Calculated properties

Within PBEsol, from the optical spectrum, TlTaSe2 [P63/mmc] (wavelength: 633, thickness: 200) is found to have a plasma energy of the free electrons of 3.84 eV.

Ru2LuSi2 [#139] was studied in r2SCAN with the coupling to phonons, where its Sommerfeld coefficient γ in r2SCAN equals 6.44 mJ/(mol K²).

Within r2SCAN, RbBF4 [#82] is found to have a centre of the filled Rb p states of -6.12 eV.

Within r2SCAN, Hf2YbCaO6 [#11] is found to have a volume of 12.7 Å³/atom.

Within r2SCAN+rVV10, NiHgS2 [#12] is found to have a density of 6.96 g/cm³, an energy above competing phases of 50 meV/atom and a cohesive energy of 3.28 eV/atom.

Within PBE, ZrKS2 [#166] is found to have a density of 3.56 g/cm³, an energy above competing phases of 12 meV/atom, a cohesive energy of 4.83 eV/atom and a states at Fermi level of 0.42 per eV per atom.

KCaCl3 [R3c] was studied in HSE06, where its calculated least direct gap equals 6.78 eV.

ZnBePt3Li [#99] was studied in r2SCAN, where its magnetic moment equals 0.00 μB/atom.

Pd2LuSi2 [#139] was studied in PBEsol, where its density of states within about 0.2 eV of the Fermi level equals 0.495 states/eV per atom, its shear modulus (Hill average) equals 52.40 GPa, its Young's modulus (Hill average) equals 140.6 GPa, its elastic constant C11 equals 201.5 GPa, its elastic constant C12 equals 89.14 GPa and its elastic constant C13 equals 135.1 GPa.

A neutral As vacancy in InGaPAs [R3m] (under +1.5% of biaxial strain in the (0001) plane (on the ordered crystal's own axes), 28-atom cell, from the pure elements) was studied in PBEsol (remark: doubtful: it includes the strain energy of another functional's geometry), where its formation energy equals 1.73 eV.

Within r2SCAN, MnCuSbO6 [#12] is found to have a density of 6.09 g/cm³, an energy above competing phases of 49 meV/atom and a cohesive energy of 4.35 eV/atom.

Within HSE06, normal spinel TiMg2O4 is found to have an energy above competing phases of -1 meV/atom.

Within PBE, a freestanding sheet of Sn2SSe3 is found to have a calculated smallest direct gap of 0.942 eV.

Within HSE06@PBE, zinc-blende BeSe (+1.5% uniaxial strain along [111]) is found to have a calculated band gap of 3.41 eV. In experiments on unstrained BeSe (F-43m), the band gap is 4.0 eV.

IrBaSb [#109] (no spin) was studied in r2SCAN, where its shear modulus equals 23.2 GPa and its Young's modulus equals 63.2 GPa.

CuNaS [#62] was studied in HSE06, where its formation energy equals -0.81 eV/atom.

Within r2SCAN, NaB5C [P4mm] (no spin) is found to have a calculated band gap of 1.41 eV.

AgTaSe3 [Cmcm] was studied in r2SCAN, where its density equals 8.17 g/cm³, its energy above competing phases equals 41 meV/atom and its states at Fermi level equals 0.03 per eV per atom.

Sb2O3 [#14] was studied in r2SCAN, where its formation energy equals -1.38 eV/atom. In experiments on Sb2O3 (phase not stated), the formation enthalpy is -164.9 kcal/mol (298 K).

MoLi6N4 [#137] was studied in HSE06, where its calculated least direct gap equals 3.97 eV and its density equals 3.02 g/cm³.

V2CrO5 [#9] was studied in r2SCAN+U, where its largest atomic moment equals 2.43 μB, its magnetisation equals 0.86 T and its lead of parallel spins over the best other order equals 4.6 meV per magnetic atom.

Within r2SCAN+rVV10, YbCs2Cl4 [#139] is found to have a volume of 34.7 Å³/atom.

RbH2SBr [#51] was studied in r2SCAN+rVV10, where its density equals 2.48 g/cm³, its energy above competing phases equals 33 meV/atom and its cohesive energy equals 2.88 eV/atom.

Within r2SCAN, CaIr3B2 [P6/mmm] is found to have a formation energy of -0.65 eV/atom.

WNb2Ta2Ge5 [#166] was studied in PET-OMat-S (machine-learned potential), where its lowest optical phonon at the zone centre (negative if imaginary) equals 45.87 cm⁻¹.

Within r2SCAN+rVV10, Be2Na3KI8 [#26] is found to have a density of 3.69 g/cm³ and a cohesive energy of 2.82 eV/atom.

Al2TeSe [R3m] was studied in r2SCAN+D3(BJ), where its electron effective mass equals 0.39 m_e.

Within r2SCAN, averaged at 300 K, HgAs2O6 [#193] is found to have a mean hole mass of 2.33 mₑ.

beta′-ZnAu was studied in PBEsol (remark: doubtful), where its mean Fermi velocity equals 15.25 10⁵ m/s.

Within PBEsol+DMFT at 600 K with a fixed double counting, paramagnetic, antiperovskite NiFe3N (double counting: fixed, kelvin: 600) is found to have a paramagnet's gap by DMFT of 0.0 eV, a mass enhancement by DMFT of 3.6, an electronic heat capacity coefficient γ by DMFT, per formula unit of 102.6 mJ/(mol K²), a paramagnet's largest lasting local moment along one axis by DMFT of 1.7 μB and a largest instantaneous local moment along one axis by DMFT of 2.31 μB.

V2O5 [#199] was studied in HSE06, where its calculated least direct gap equals 4.61 eV. Experiment gives V2O5 (Pmmn) a smallest direct gap of 2.3 eV (powder, diffuse reflectance).

Within EAM (force field), NiTa3 [#221] is found to have a lowest optical phonon at the zone centre (negative if imaginary) of 115.8 cm⁻¹.